First-principles data

Formula	Symmetry	Method	Average volume per atom [A^3/atom]	expt.
ordered Mg0.5Zn0.5Ag	Fm-3m, no. 225	vdW-DF-C09	16.3	volume 16.78 Å³/atom (diffraction)